{"formula": "Mn1 Ti2 V2", "sg": "I4/mmm, no. 139", "xc": "DFT-PBEsol", "cell volume per atom [A^3/atom]": 13.6}
{"formula": "Ge3 S4 Se2", "sg": "C2/m, no. 12", "xc": "rVV10", "cell volume per atom [A^3/atom]": 21.6}
{"formula": "Ca1 S2 Sn1", "sg": "P4/mmm, no. 123", "case": "+1.5% (001) biaxial strain", "xc": "DFT (LDA)", "cell volume per atom [A^3/atom]": 23.2}
{"formula": "cesium hexafluoromanganate(IV) (Cs2MnF6)", "sg": "P-3m1, no. 164", "case": "+2% (0001) biaxial strain", "xc": "mBEEF", "cell volume per atom [A^3/atom]": 19.2}
{"formula": "C14H18CuMo4N10O13", "sg": "P-1, no. 2", "xc": "r2SCAN+rVV10", "cell volume per atom [A^3/atom]": 10.1}
{"formula": "Br6 Li2 Na1 Pu1", "sg": "R3, no. 146", "xc": "r2SCAN+rVV10", "cell volume per atom [A^3/atom]": 27.6}
{"formula": "Co1 Ir4 Rh1", "sg": "Cmc2_1, no. 36", "xc": "DFT-r2SCAN", "cell volume per atom [A^3/atom]": 13.7}
{"formula": "Hg2Sb3Cl", "sg": "C2/c", "xc": "r2SCAN+rVV10", "cell volume per atom [A^3/atom]": 30.6}
{"formula": "PbO", "sg": "Fm-3m", "xc": "DFT-PBEsol", "cell volume per atom [A^3/atom]": 17.3, "measured": "PbO (P4/nmm): volume 19.84 Å³/atom (diffraction)"}
{"formula": "Au1 Ga16 Se16 Sr7 Te16", "sg": "P2, no. 3", "xc": "DFT-r2SCAN", "cell volume per atom [A^3/atom]": 30.5}
{"formula": "layered lithium cobalt oxide", "xc": "r2SCAN+U", "cell volume per atom [A^3/atom]": 8.0, "measured": "volume 8.06 Å³/atom (diffraction)"}
{"formula": "Be1 Hg2 Se1 Te2", "sg": "P3m1, no. 156", "xc": "DFT-r2SCAN", "cell volume per atom [A^3/atom]": 29.3}
{"formula": "Ge2 Pb1 Rb2 S6", "sg": "C2/c, no. 15", "xc": "r2SCAN+rVV10", "cell volume per atom [A^3/atom]": 28.0}
{"formula": "Li1 Mn1 S2", "sg": "C2/m, no. 12", "case": "P = 6 GPa", "xc": "DFT-PBEsol", "cell volume per atom [A^3/atom]": 13.3}
{"formula": "Mg1 Y5", "sg": "P4/mmm, no. 123", "xc": "DFT-r2SCAN", "cell volume per atom [A^3/atom]": 31.5}
{"formula": "ordered HgS0.375Se0.625", "sg": "R3m, no. 160", "xc": "DFT-r2SCAN", "cell volume per atom [A^3/atom]": 28.2}
{"formula": "K2NaSb", "sg": "F-43m", "xc": "DFT-r2SCAN", "cell volume per atom [A^3/atom]": 33.1}
{"formula": "Ir2Ni4In2BC", "sg": "I4/mmm", "xc": "SOGGA", "cell volume per atom [A^3/atom]": 12.3}
{"formula": "KOs2O6", "sg": "Fd-3m", "xc": "r2SCAN+rVV10", "cell volume per atom [A^3/atom]": 14.1, "measured": "volume 14.25 Å³/atom (diffraction)"}
{"formula": "ordered BeTe0.75Se0.25", "sg": "Amm2, no. 38", "xc": "DFT-r2SCAN", "cell volume per atom [A^3/atom]": 22.3}
{"formula": "Co1 La8 Ni3", "sg": "Pm, no. 6", "xc": "r2SCAN+rVV10", "cell volume per atom [A^3/atom]": 26.2}
{"formula": "Ca2 O2 Pb1 Sn1 Sr4", "sg": "P4/mmm, no. 123", "xc": "DFT-r2SCAN", "cell volume per atom [A^3/atom]": 25.8}
{"formula": "Hf2 Pd9 Ti1", "sg": "P4/mmm, no. 123", "xc": "DFT-r2SCAN", "cell volume per atom [A^3/atom]": 15.4}
{"formula": "As2S3", "sg": "I213", "xc": "r2SCAN+rVV10", "cell volume per atom [A^3/atom]": 41.8, "measured": "As2S3 (P21/c): volume 23.38 Å³/atom (diffraction)"}
{"formula": "Al1 C1 O1 Y1", "sg": "P6_3mc, no. 186", "xc": "DFT-r2SCAN", "cell volume per atom [A^3/atom]": 13.4}
{"formula": "Zn7S2Te5", "sg": "R3m", "xc": "DFT-PBEsol", "cell volume per atom [A^3/atom]": 25.4}
{"formula": "Ag1 As1 In2 Te2", "sg": "I-4m2, no. 119", "xc": "DFT-r2SCAN", "cell volume per atom [A^3/atom]": 32.1}
{"formula": "Cr1 Fr1 O8 Se2", "sg": "R-3, no. 148", "xc": "r2SCAN+U", "cell volume per atom [A^3/atom]": 16.8}
{"formula": "Co1 Si1 Y1", "sg": "P4/nmm, no. 129", "xc": "DFT-r2SCAN", "cell volume per atom [A^3/atom]": 17.5}
{"formula": "Al1 Cu1 Ti1", "sg": "Imma, no. 74", "xc": "BEEF-vdW", "cell volume per atom [A^3/atom]": 14.9}
{"formula": "Hf1 Pt2 Se8 Sn1", "sg": "P2/m, no. 10", "case": "[100] axis strained uniaxially by +2.4%", "xc": "MACE-MPA-0+D3(BJ) (machine-learned potential)", "cell volume per atom [A^3/atom]": 23.0}
{"formula": "Ag1 Al2 Zr1", "sg": "P4/mmm, no. 123", "xc": "DFT-HSE06", "cell volume per atom [A^3/atom]": 17.7}